Simulation summary

tetragonal Co4CaB4 [P42/n] was studied in r²SCAN, where its shear modulus equals 130 GPa, its Young's modulus equals 322 GPa, its Poisson ratio equals 0.24, its density equals 5.88 g/cm³, its hydrostatic bulk modulus equals 205 GPa and its universal anisotropy index equals 0.28. Within r²SCAN+U, monoclinic CuCrP2O8 [P21/m] is found to have a rms displacement along one axis at 298 K (Cu) of 0.070 Å, a rms displacement along one axis at 298 K (Cr) of 0.063 Å, a rms displacement along one axis at 298 K (P) of 0.063 Å and a rms displacement along one axis at 298 K (O) of 0.080 Å. Pa-3 MgTe2(100) on P42/mnm SnO2(100) was studied in r²SCAN+rVV10 with HSE06 band edges, where its valence offset (film less substrate) equals 3.26 eV and its conduction offset (film less substrate) equals 2.15 eV. Within r²SCAN, La2Rh5Ge4 [Fmmm] is found to have a mean Bader basin volume (La) of 21.8 Å³, a mean Bader basin volume (Rh) of 19.4 Å³ and a mean Bader basin volume (Ge) of 16.1 Å³. Within r²SCAN, the (100) cubic MoNb surface [Pm-3m] (slab: large) is found to have an adsorption energy of C by r2SCAN of 0.70 eV, an adsorption energy of O by r2SCAN of -2.11 eV and an adsorption energy of C less that of O by r2SCAN of 2.814 eV. orthorhombic ZnNiPdCa2 [Imm2] (at 10 GPa) was studied in r²SCAN, where its volume equals 17.9 Å³ per atom. orthorhombic PuPO4F [Pnma] was studied in r²SCAN, where its sizes of spin moments (with spin-orbit coupling, Pu) equals 3.38 μB and its net spin moment (with spin-orbit coupling) equals 3.85 μB per formula unit. Within r²SCAN, orthorhombic ordered Sr0.5Ca0.5Al2 [Imm2] is found to have a density of 2.73 g/cm³, an energy above competing phases of 24 meV/atom, a cohesive energy of 3.35 eV/atom and a states at Fermi level of 0.23 per eV per atom. Within r²SCAN, orthorhombic AuLaSi [Immm] is found to have an electrons per atom (filled shells, Si 3p) of 3.1 and a band centre from the Fermi level (filled shells, Si 3p) of -2.82 eV. Within r²SCAN, hexagonal Co12Eu2P7 [P-6] is found to have an electrons per atom (filled shells, Eu 5d) of 2.4, an electrons per atom (filled shells, Eu 4f) of 6.7, a band centre from the Fermi level (filled shells, Eu 4f) of -0.37 eV, an electrons per atom (filled shells, Co 3d) of 7.9, a band centre from the Fermi level (filled shells, Co 3d) of -2.24 eV and an electrons per atom (filled shells, P 3p) of 3.7. the (11-20) rhombohedral AlPdSrBa surface [R3m] (8.8 Å film) was studied in PET-OMat-S (machine-learned potential), where its surface energy equals 0.42 J/m². Ti2CoN2 [I4/mmm] was studied in r²SCAN-L (remark: doubtful), where its magnetic moment equals 0.13 μB per atom. orthorhombic SnAlZnSc [Pmmm] was studied in r²SCAN, where its formation energy equals -0.36 eV per atom. orthorhombic AuFrPo [Pmma] was studied in r²SCAN shifted to the HSE06 gap + spin-orbit coupling, where its theoretical onset above band gap equals 0.03 eV, its onset of direct absorption at 10 per μm equals 2.06 eV, its direct absorption at 589 nm equals 12 per μm and its efficiency of an ideal solar cell 0.5 μm thick by direct absorption equals 31.2 %. MgCdPbZnSe4 [I-4] (-1% uniaxial strain along [110]) was studied in GGA-PBEsol (remark: without LO-TO splitting), where its highest zone-center phonon equals 265 cm⁻¹. orthorhombic MgYbH4 [Cmc21] was studied in r²SCAN, where its mean Bader basin volume (Yb) equals 16.3 Å³, its mean Bader basin volume (Mg) equals 5.7 Å³ and its mean Bader basin volume (H) equals 10.5 Å³. Within r²SCAN+rVV10, monoclinic Sn2NpNa3Se6 [C2/m] is found to have a formation energy of -1.12 eV per atom. NiVO4 [C2/m] was studied in r²SCAN+DMFT at 600 K, where its magnetic ions' share of the states at the poorer edge of the gap by DMFT, taken as 0 if there is no gap or a wide band sets it equals 0.00 %. Within r²SCAN, the (301) surface of ScHf5Pd16Si7 [I4mm] is found to have a surface energy of 1.80 J/m². Within r²SCAN, trigonal CuRhSrH6 [P312] is found to have an energy above hull of 63 meV/atom, a cohesive energy of 3.14 eV/atom and a density of 4.64 g/cm³. Within r²SCAN+SOC, orthorhombic MnLaGe [Pmmn] (spins parallel) is found to have a density of states within about 0.4 eV of the Fermi level of 0.843 states/eV per atom, a largest spin moment on one atom of 3.478 μB and a largest orbital moment on one atom, in size of 0.007 μB. In the lab, MnLaGe (P4/nmm) shows an ordered moment of 2.41 μB (for Mn, 280 K, neutron powder diffraction). trigonal InCu8Mg3 [P3m1] was studied in r²SCAN, where its interband ε2 (0.5 eV) equals 164, its interband ε2 (0.75 eV) equals 85, its interband ε2 (1 eV) equals 51, its interband ε2 (1.25 eV) equals 22, its interband ε2 (1.5 eV) equals 12 and its interband ε2 (2 eV) equals 12. CaRhSi [P4/nmm] was studied in r²SCAN, where its formation energy equals -0.89 eV per atom. cubic Mg23Y6Sb [Fm-3m] was studied in r²SCAN, where its interband ε2 (3 eV) equals 8.8 and its interband ε2 (5 eV) equals 2.8. Within r²SCAN, crystalline Ni3W/a-ZrO2 (remark: a learned potential made the glass; this method failed its lab check) is found to have an effective work function of 4.188 eV. orthorhombic Pt2YCe [Amm2] was studied in r²SCAN, where its electrons per atom (filled shells, Pt 5d) equals 8.9 and its band centre from the Fermi level (filled shells, Pt 5d) equals -3.48 eV. orthorhombic AlGaPdRu [Pmmm] was studied in r²SCAN, where its elastic constant (C11) equals 298 GPa, its elastic constant (C12) equals 161 GPa, its elastic constant (C13) equals 154 GPa, its elastic constant (C22) equals 334 GPa, its elastic constant (C23) equals 113 GPa and its elastic constant (C33) equals 318 GPa. Within GGA-PBEsol, orthorhombic Cu3La2Ba10O6N6 [Immm] is found to have a shear modulus of 32 GPa and a Young's modulus of 85 GPa. Within r²SCAN + spin-orbit coupling, holes in BaSrS2 [R-3m] is found to have a highest power factor over relaxation time (with a coefficient of at least 100 microvolt per K, 300 K) of 14 ×10¹⁰ W/(m K² s). Within r²SCAN with HSE06 band edges, the Ag(Sr) defect in tetragonal AgSrSF [P4/nmm] (in the growth that favours it most) (remark: The perfect crystal gains by a distortion that a defect or a carrier set off in another calculation, so it is probably unstable at 0 K, and these numbers are for the undistorted form) is found to have a formation energy with Fermi level at valence band top (charge 0) of 2.47 eV and a formation energy with Fermi level at valence band top (charge -1) of 2.52 eV. triclinic Nb3Y11O24 [P1] was studied in r²SCAN, where its largest shear thickness coupling k2 equals 6.4 %, its largest clamped film e31f equals 1.19 C/m² and its largest harvesting figure equals 6.7 GPa. tetragonal GaIn2Zn [P4/mmm] was studied in r²SCAN, where its plasma frequency equals 10.08 eV, its rms Fermi velocity equals 14.6 ×10⁵ m/s, its resistivity times mean free path equals 7.37 ×10⁻¹⁶ Ω m², its lowest plasma frequency equals 9.67 eV, its highest plasma frequency equals 10.28 eV and its resistivity times mean free path along best axis equals 7.24 ×10⁻¹⁶ Ω m².